{"formula": "Ca2Ti3O8", "sg": "#12", "case": "H_i defect", "xc": "r2SCAN with HSE06 band edges", "remark": "further charges may be stable", "unpaired-spin count for q = +1": 0.00, "unpaired-spin count for q = 0": 1}
{"formula": "Tm5Re2O12", "sg": "#12", "xc": "r2SCAN", "mean Bader charge on thulium atoms [e]": 2.22, "mean Bader charge on rhenium atoms [e]": 2.29, "mean Bader charge on oxygen atoms [e]": -1.31}
{"formula": "cubic LaAlO3(110)/cubic SrTiO3(110)", "xc": "r2SCAN+rVV10", "work of separation (WoS) [J m-2]": 3.41, "shortest film–substrate distance [Å]": 1.91, "interfacial dipole shift [eV]": -0.05}
{"formula": "Zr4CuGa", "sg": "#124", "xc": "r2SCAN", "volume magnetization μ_0M [T]": 0.086, "spin polarization at the Fermi level [%]": 3}
{"formula": "Dy2ReB6", "sg": "#55", "xc": "r2SCAN", "ε″ (interband, 0.5 eV)": 21, "ε″ (interband, 0.75 eV)": 24, "ε″ (interband, 1 eV)": 20, "ε″ (interband, 1.25 eV)": 16, "ε″ (interband, 1.5 eV)": 12, "ε″ (interband, 2 eV)": 12}
{"formula": "Sc4RhCu2Ga", "sg": "#166", "xc": "PBEsol+DMFT", "largest local d moment surviving at long times in the paramagnet [Bohr magnetons]": 0.043, "largest instantaneous d-shell magnetic moment [Bohr magnetons]": 1.181, "ratio of the quasiparticle effective mass to the band mass": 1.005}
{"formula": "Sr6Y2Al4O15", "sg": "C2", "case": "Sr vacancy, site 4c at 0.16 0.56 0.97, in the growth that favours it most", "xc": "r2SCAN with HSE06 band edges", "remark": "further charges may be stable", "defect formation energy E^f for a mid-gap Fermi level [eV]": 0.34}
{"formula": "ordered CdSi0.5Ge0.5O3", "sg": "#148", "case": "R-3 ordering, 0% unlike pairs", "xc": "PBEsol", "ΔE_f [eV atom⁻¹]": -1.8}
{"formula": "6H-SiC(000-1) contacted by Au2Pb", "xc": "r2SCAN", "interfacial energy [J m-2]": 1.15}
{"formula": "CuB3S4", "sg": "#12", "xc": "r2SCAN", "incompressibility [GPa]": 86}
{"formula": "Ca2ZnMoO6", "sg": "#14", "xc": "r2SCAN", "Mo–O nearest-neighbor distance [Å]": 1.92, "Zn–O nearest-neighbor distance [Å]": 2.07, "Ca–O nearest-neighbor distance [Å]": 2.32}
{"formula": "2H-BaNiO3", "sg": "P63/mmc", "case": "Ba on Ni's site", "xc": "r2SCAN with HSE06 band edges", "zero-phonon line energy E_ZPL for capture of a hole by the defect with charge 0 [eV]": 1.69, "relaxation energy for hole capture in charge state 0 [eV]": 0.58, "average phonon energy ⟨ħω⟩ for hole trapping at a defect of charge 0 [meV]": 41, "lower limit on the Huang–Rhys factor for hole capture by a center of charge 0": 14.3, "classical activation barrier to radiationless hole capture at a centre of charge 0 [eV]": 0.52, "peak photon energy emitted if hole capture by the 0 charge state is radiative [eV]": 1.10}
{"formula": "BaSrMgAsP", "sg": "#36", "case": "p-type transport", "xc": "HSE06 with spin–orbit coupling", "thermopower at 900 K for a doping level of 1e+18 cm⁻³ [μV/K]": 663, "thermopower at 900 K for a doping level of 1e+19 cm⁻³ [μV/K]": 466, "thermopower at 900 K for a doping level of 1e+20 cm⁻³ [μV/K]": 274, "thermopower at 900 K for a doping level of 1e+21 cm⁻³ [μV/K]": 110}
{"formula": "SrIrO4", "sg": "#57", "case": "(010) face, half a plane of O termination above Sr", "xc": "r2SCAN", "sphere-integrated magnetic moment of the topmost oxygen atoms [Bohr magnetons]": 0.34}
{"formula": "orthorhombic InSbS3(001)/trigonal SiO2(10-10)", "xc": "r2SCAN+rVV10", "work of separation (WoS) [J m-2]": 0.693, "shortest film–substrate distance [Å]": 2.04, "interfacial dipole shift [eV]": 0.923}
{"formula": "Hf6Fe2N", "sg": "#14", "xc": "r2SCAN", "Hf 5d orbital occupancy per atom": 3.0, "occupied Hf 5d band center relative to the Fermi level [eV]": -2.04, "Fe 3d orbital occupancy per atom": 6.9, "occupied Fe 3d band center relative to the Fermi level [eV]": -1.88, "N 2p orbital occupancy per atom": 4.1, "occupied N 2p band center relative to the Fermi level [eV]": -5.17}
{"formula": "Sr3TeO6 (tristrontium tellurate)", "sg": "#148", "xc": "r2SCAN", "atomic volume [Å3/atom]": 16, "observed": "Sr3TeO6 (P-1): volume = 14.36 Å³/atom (296 K, diffraction)"}
{"formula": "Cs2ZnCl2Br2", "sg": "#139", "case": "fixed Cs2CdCl2Br2 cell", "xc": "LDA", "calculated bandgap [eV]": 2.9}
{"formula": "Ba3SSe2", "sg": "#71", "xc": "TASK", "orientationally averaged effective hole mass (harmonic average) [m₀]": 0.666}
{"formula": "Mn2Pd12BiSb", "sg": "#139", "case": "NSP calculation", "xc": "WC", "N(E) within ~0.4 eV of E_F [states/eV per atom]": 1.502}
{"formula": "Co2Ni13", "sg": "#2", "xc": "r2SCAN", "ρλ product along the least favorable axis [×10⁻¹⁶ Ω m²]": 8.17, "charge-current spin polarization P_j [%]": 68}
{"formula": "RbLiPdF6", "sg": "#149", "xc": "WC", "incompressibility [GPa]": 29}
{"formula": "ZrNbNiP", "sg": "#11", "xc": "r2SCAN", "EFG tensor eigenvalue V_zz for Zr [×10²¹ V/m²]": -3.08, "quadrupole asymmetry parameter for zirconium": 0.80, "Zr quadrupolar coupling constant C_Q (absolute value) [MHz]": 13.1, "highest ν_NQR(Zr) [MHz]": 3.58, "EFG tensor eigenvalue V_zz for Nb [×10²¹ V/m²]": -1.66, "quadrupole asymmetry parameter for niobium": 1}
{"formula": "NaAgPdF6", "sg": "#163", "xc": "r2SCAN", "energy separation between the two highest valence bands [eV]": 0.00}